Task: give the experimental result for Y2ReB6 (Pbam, Z = 4, diffraction).
Answer: volume of the conventional unit cell 389.2 Å³, or 10.81 Å³ per atom

Q: What volume of the conventional unit cell has been measured for Sc7Cl12N (R-3, hexagonal axes, 60 atoms per cell, single crystal, X-ray diffraction)?
A: 1291 Å³, or 21.52 Å³ per atom.

Task: give the experimental result for C5H11 (P-1, Z = 2, 150 K, diffraction).
Answer: volume of the conventional unit cell 253.8 Å³, or 7.93 Å³ per atom

Task: give the experimental result for Al3Ti (D0_22, I4/mmm, 8 atoms per cell).
Answer: volume of the conventional unit cell 127.3 Å³, or 15.92 Å³ per atom

Task: give the experimental result for PrMg2Cu9 (hexagonal, ordered CeNi3-derived, P63/mmc, 24 atoms per cell, 300 K, powder x-ray diffraction).
Answer: volume of the conventional unit cell 357.7 Å³, or 14.90 Å³ per atom

Q: What volume of the conventional unit cell has been measured for C (diamond, Fd-3m, 8 atoms per cell, 298 K, natural specimen, X-ray diffraction)?
A: 45.38 Å³, or 5.67 Å³ per atom.

Task: give the experimental result for Ca2S2O9 (P31, 39 atoms per cell, diffraction).
Answer: volume of the conventional unit cell 529.9 Å³, or 13.59 Å³ per atom

Task: give the experimental result for C8S3N4 (P21/c, Z = 4, 150 K, diffraction).
Answer: volume of the conventional unit cell 955.2 Å³, or 15.92 Å³ per atom

Q: What volume of the conventional unit cell has been measured for C6H2O6N3Cl (P21/c, 72 atoms per cell, diffraction)?
A: 927.3 Å³, or 12.88 Å³ per atom.

Task: give the experimental result for NdS2 (Fd-3m, 24 atoms per cell, diffraction).
Answer: volume of the conventional unit cell 516.6 Å³, or 21.53 Å³ per atom

Task: give the experimental result for CaWO4 (scheelite, I41/a, Z = 4, 620 K, X-ray powder diffraction).
Answer: volume of the conventional unit cell 316.2 Å³, or 13.17 Å³ per atom

Q: What volume of the conventional unit cell has been measured for V5P3N (filled Mn5Si3 type, P63/mcm, 18 atoms per cell)?
A: 195.6 Å³, or 10.87 Å³ per atom.

Q: What volume of the conventional unit cell has been measured for PbAu2 (Fd-3m, 24 atoms per cell, 295 K, powder X-ray diffraction)?
A: 504.4 Å³, or 21.02 Å³ per atom.

Q: What volume of the conventional unit cell has been measured for La5Si3 (Cr5B3 type, I4/mcm, 32 atoms per cell)?
A: 887.4 Å³, or 27.73 Å³ per atom.

Task: give the experimental result for HoAlO3 (Pnma, Z = 4, diffraction).
Answer: volume of the conventional unit cell 203.3 Å³, or 10.17 Å³ per atom

Task: give the experimental result for Cs2PoBr6 (face-centered cubic, Fm-3m, 36 atoms per cell).
Answer: volume of the conventional unit cell 1327 Å³, or 36.87 Å³ per atom